Within r²SCAN+rVV10, the 121Sb Mössbauer spectrum of Na2YSbSe4 (P2/m) is found to have an isomer shift against InSb (Sb) of -8.37 mm/s, a quadrupole coupling (Sb) of -0.75 mm/s, a field gradient Vzz (Sb) of 1.72 ×10²¹ V/m² and a field gradient's asymmetry (Sb) of 0.33. PbSnGe3Si3 (Pm, No. 6) was studied in DFT-LDA, where its lowest optical phonon at the zone centre (negative if imaginary) equals 44.17 cm⁻¹. Within r2SCAN meta-GGA, Ti2ZrC3 (P-3m1, No. 164) is found to have a unscreened plasma energy of free electrons of 3.66 eV, a least unscreened plasma energy over polarisations of 3.60 eV, a lowest plasmon of 22.15 eV, a sunlight absorbed by an opaque piece of 50 %, a daylight through a 10 nm film of 28 % and a width of hyperbolic range of 0.00 eV. double perovskite RuErBa2O6 was studied in r2SCAN meta-GGA, where its net moment without 4f moments equals 0.00 μB per formula unit. Within r2SCAN meta-GGA, Li6TeO6 (R-3) is found to have a volume of 9.6 Å³/atom. In experiments on it, the volume is 9.70 Å³/atom (diffraction). LaKGeS4 (P21, No. 4) (calculated at 300 K) was studied in r²SCAN+rVV10, where its median free path (heat carriers) equals 13 nm, its median speed (heat carriers) equals 1.8 km/s and its median lifetime (heat carriers) equals 6.0 ps. IrMgP (P21/c, No. 14) was studied in r2SCAN meta-GGA, where its calculated band gap with spin-orbit coupling equals 0.00 eV. Within r2SCAN meta-GGA, the (001) surface of BiMnO3 (Pnma) (ending in 2 O over O) is found to have a surface energy of 0.77 J/m2. Within r²SCAN+U, Co2CuLa3O9 (P-3c1, No. 165) is found to have a bulk modulus of 171 GPa. Within r²SCAN+U, Fe4Sr2Ba2O11 (Cmmm, No. 65) (calculated at 600 K) is found to have a median free path (heat carriers) of 10 nm, a median speed (heat carriers) of 3.3 km/s and a median lifetime (heat carriers) of 2.5 ps. K2CaTe2O6 (R-3m, No. 166) was studied in r2SCAN meta-GGA, where its mean Bader basin volume (K) equals 20.3 Å³, its mean Bader basin volume (Ca) equals 11.7 Å³, its mean Bader basin volume (Te) equals 20.5 Å³ and its mean Bader basin volume (O) equals 18.2 Å³. Ir3WV2 (P4/mmm, No. 123) was studied in r2SCAN meta-GGA, where its permittivity at 633 nm (ε1) equals 14 and its permittivity at 633 nm (ε2) equals 29. Within r2SCAN meta-GGA, thallium(I) perchlorate (TlClO4) (Pnma, No. 62) is found to have a highest polar longitudinal frequency of 1174 cm-1. Within GGA-PBEsol, Ti2Si (Immm) is found to have a volume of 15.0 Å³/atom. Within r2SCAN meta-GGA, Cu2MgSiSe2S2 (Fmm2) is found to have a largest Pockels coefficient of 0.97 pm/V, a largest n3r of 16.6 pm/V and a largest n3r over the permittivity along the field of 1.92 pm/V. NbAg2KBr8 (P-1, No. 2) was studied in r²SCAN+rVV10, where its electron mass (at 9° from the normal to the bc plane) equals 0.59 m_e, its electron mass (at 5° from [011]) equals 0.83 m_e and its electron mass (at 20° from [01−1]) equals 1.8 m_e. In2TeSe (I41/amd, No. 141) was studied in r²SCAN+rVV10, where its reflectance (450 nm) equals 50 %, its reflectance (550 nm) equals 32 %, its reflectance (633 nm) equals 17 % and its reflectance (650 nm) equals 14 %. Within HSE06 hybrid DFT, Sr2Sb2O4BrCl (Pm, No. 6) is found to have a volume of 22.1 Å³/atom. Within r²SCAN+rVV10, a ZnGa2O4(100)/NdN(100) stack is found to have a work of separation of 1.62 J/m² and a shortest distance across of 1.90 Å. AlYSr2S5 (Cmc21, No. 36) was studied in r2SCAN meta-GGA, where its electronic permittivity equals 4.84, its ionic permittivity equals 7.22, its refractive index equals 2.20, its birefringence equals 0.065, its reflectance below the gap equals 0.141 and its electronic polarisability equals 29.0 Å³ per formula unit. Within BEEF-vdW, ZnCoIr2(110) (P4mm, No. 99) (3.8 Å thick) is found to have a calculated band gap of 0.00 eV. Mg3Yb4H14 (P-62m, No. 189) was studied in HSE06 hybrid DFT, where its calculated least direct gap equals 2.39 eV, its calculated band gap with spin-orbit coupling equals 1.84 eV and its calculated least direct gap with spin-orbit coupling equals 1.84 eV. Within r2SCAN meta-GGA, Pt2PdTi5 (P-4m2, No. 115) is found to have a bulk modulus of 178 GPa. Within r²SCAN+rVV10, a Cu3Sn(001)/CoAsS(120) stack (remark: this method failed a lab check: work of separation) is found to have a work of separation of 1.37 J/m².